Computed values

compound, space group, system, method, remark, result, measured
Sn3Ga3AuCu2Zr3, #2, -, r²SCAN, -, E_f -0.37 eV per atom, -
wolframite-type WMgO4, #13, "(001) biaxial strain, ε = -0.8%", DD-r²SCANH, -, calculated band gap 5.85 eV, "unstrained WMgO4 (wolframite, monoclinic, P2/c): band gap 4.06 eV"
portlandite CaO2H2, -, -, r²SCAN+D4, -, elastic stiffness c33 50.8 GPa; elastic stiffness c44 13.9 GPa; elastic stiffness c66 37.9 GPa, "C33 35.4 GPa (single crystal, Brillouin scattering), C44 12 GPa (single crystal, Brillouin scattering), C66 36.3 GPa (single crystal, Brillouin scattering)"
NaRbO, #129, -, r²SCAN, -, ε_∞ 3.11; ionic dielectric constant 8.77; RI 1.76; double refraction 0.024; optical reflectivity at photon energies below E_g 0.076; electronic polarisability 5.26 Å³ per formula unit, -
HP-Bi2O3, #159, "(10-10) biaxial strain, ε = -1.6%", r²SCAN, -, cell parameter along the c axis 5.990 angstrom; calculated density 9.887 g/cm3; nearest-neighbor distance averaged over all atoms 2.124 angstrom; minimum distance from Bi to its nearest neighbors 2.117 angstrom; largest Bi–ligand distance in the first coordination shell 2.435 angstrom; strain perpendicular to the (10-10) plane 0.733 %, "unstrained Bi2O3 (α (bismite), P21/c): density 9.371 g/cm³ (X-ray)"
L12 Pd3Cr, #221, uniaxial [001] strain of -1.5%, r²SCAN, -, calculated density 10.47 g/cm3; nearest-neighbor distance averaged over all atoms 2.742 angstrom; minimum distance from Pd to its nearest neighbors 2.742 angstrom; largest Pd–ligand distance in the first coordination shell 2.771 angstrom; ⟨ε_⊥⟩ 0.629 %, -
Mg5O6H2, #164, -, r²SCAN+rVV10 shifted to the HSE06 gap, -, long-wavelength refractive index 1.64; ε_∞ 2.70; refractive index n (λ = 589 nm) 1.66; birefringence in the long-wavelength limit 0.017; birefringence (λ = 589 nm) 0.016; Abbe number V_d 68, -
TaAuAl, P4/nmm, -, r²SCAN, -, tantalum electric field gradient (V_zz) 7.65 ×10²¹ V/m²; asymmetry parameter of the electric field gradient at Ta 0.00; absolute value of eQV_zz/h at the tantalum nucleus 586 MHz; highest NQR transition frequency for Ta 126 MHz; aluminum electric field gradient (V_zz) -0.99 ×10²¹ V/m²; asymmetry parameter of the electric field gradient at Al 0.00, -
CdGaAsS, R3m, -, HSE06, -, calculated band gap 1.39 eV, -
CdAg2SiSe2S2, #42, -, r²SCAN, signs depend on the cell's orientation, NLO coefficient d32 16.8 pm/V; NLO coefficient d31 -7.84 pm/V; NLO coefficient d33 2.34 pm/V, -
Ir2TiBa4O10, #36, -, HSE06, -, "calculated smallest direct band-gap energy E_g,dir 1.65 eV; bandgap calculated with spin–orbit coupling (SOC) 1.67 eV; calculated E_g^dir (with SOC) 1.69 eV", -
alarsite (AlAsO4), -, H interstitial (H(i)), r²SCAN with HSE06 band edges, -, "no-phonon line energy for hole trapping by the defect in charge state 0 4.16 eV; relaxation energy E_rel (hole capture, initial charge 0) 2.32 eV; emission peak energy for radiative hole capture in charge state 0 1.84 eV; photoluminescence linewidth at room temperature for recombination of a valence-band hole with the defect in charge state 0 0.93 eV", -
FeSn2 (100) (I4/mcm) with a TiSi (001) (Pnma) overlayer, -, -, r²SCAN+rVV10, -, work of separation per unit area 3.04 J/m^2; d_min (film–substrate) 2.37 angstrom; CPD 0.04 eV, -
MgSr2AsP, #36, hole-type charge carriers, r²SCAN with spin–orbit coupling, -, Seebeck coefficient at room temperature and a carrier concentration of 1e+18 cm⁻³ 474 μV K⁻¹; Seebeck coefficient at room temperature and a carrier concentration of 1e+19 cm⁻³ 280 μV K⁻¹; Seebeck coefficient at room temperature and a carrier concentration of 1e+20 cm⁻³ 118 μV K⁻¹; Seebeck coefficient at room temperature and a carrier concentration of 1e+21 cm⁻³ 41 μV K⁻¹, -
ordered Ga0.5Al0.5P, #160, "substitutional Mg impurity at the Ga site (Mg(Ga)), at the chemical potential limit most favorable to the defect", r²SCAN with HSE06 band edges, -, energy of defect formation with the Fermi level at the gap centre 0.61 eV, -
Ba3Na3AsSb2, #189, -, PET-OMat-S (machine-learned potential), without LO-TO splitting, highest optical phonon frequency at Γ 166 cm^-1, -
V3MnCl8, #164, -, r²SCAN+U+rVV10, -, E_f -1.62 eV per atom, -
PaTl2RbTe4, #10, -, r²SCAN+rVV10, -, average Bader volume per Rb atom 27.4 Å³; average Bader volume per Tl atom 34.5 Å³; average Bader volume per Pa atom 23.1 Å³; average Bader volume per Te atom 46.0 Å³, -
Ba6PtS5, C2/m, "(010) surface, 6.7 Å film", r²SCAN+rVV10, -, surface electron affinity 2.50 eV, -
IrRh2Mg, #44, -, r²SCAN, -, E_f -0.27 eV per atom, -
(01-11) trigonal Y2O2S surface, -, "top layer O, then Y", r²SCAN, -, calculated band gap at the surface 3.19 eV, -
AuCs2Br, #160, -, HSE06, -, calculated direct band gap 3.668 eV, -
SnCu2Gd2, #127, -, "r²SCAN, with independent particles", -, film k at 365 nm 2.31; n_film(365 nm) 2.50, -
SnZr3O8, #42, -, r²SCAN+rVV10, -, E_f -3.30 eV per atom, -
I4mm BaSrTi2O6(100) [perovskite (110)] on Cmc21 Bi2SiO5(110), -, -, r²SCAN+rVV10, -, work of separation per unit area 1.15 J/m^2; d_min (film–substrate) 2.10 angstrom; interfacial dipole shift 0.45 eV, -
RhNiBO5, #2, -, r²SCAN+U, -, volume per atom 9.4 A^3/atom, -
ordered Cd0.2Zn0.8Se0.8S0.2, #44, -, r²SCAN, -, E_f -0.85 eV per atom, -
RhAc2, #166, -, r²SCAN+rVV10, -, optical reflectivity R at 450 nm 52 %; optical reflectivity R at 550 nm 46 %; optical reflectivity R at 633 nm 54 %; optical reflectivity R at 650 nm 54 %, -
4H-SiC, P63mc, "W on C's site, site 2b at 1/3 2/3 0.44", HSE06, further charges may be stable, (3+/2+) charge transition level above the VBM 0.58 eV; (3+/2+) charge transition level below the CBM 2.56 eV; (2+/+) charge transition level above the VBM 1.26 eV; (2+/+) charge transition level below the CBM 1.88 eV; (+/0) charge transition level above the VBM 1.75 eV; (+/0) charge transition level below the CBM 1.39 eV, "SiC (4H, P63mc): defect level below the conduction band 1.45 eV (for W, deep donor (+/0), approximate optical photoionization threshold, photo-induced absorption threshold)"
BaGeF6, #166, electron carriers, r²SCAN with spin–orbit coupling, -, Seebeck coefficient at room temperature and a carrier concentration of 1e+18 cm⁻³ -429 μV K⁻¹; Seebeck coefficient at room temperature and a carrier concentration of 1e+19 cm⁻³ -236 μV K⁻¹; Seebeck coefficient at room temperature and a carrier concentration of 1e+20 cm⁻³ -82 μV K⁻¹, -
CoIrGe2, Pmn21, -, PET-MAD-S 1.6 (machine-learned potential), -, volume per atom 14.4 A^3/atom, -
ZnGaInO4, #10, "substitutional N impurity at the O site neighboring a substitutional N impurity at the O site (N(O)–N(O)), chemically ordered alloy", HSE06, -, pair binding energy for N(O)⁰ + N(O)⁺ → (N(O)–N(O))⁺ (positive means attraction) 1.74 eV; pair binding energy for N(O)⁻ + N(O)⁰ → (N(O)–N(O))⁻ (positive means attraction) 0.00 eV; pair binding energy for N(O)⁻ + N(O)⁻ → (N(O)–N(O))²⁻ (positive means attraction) -0.21 eV, -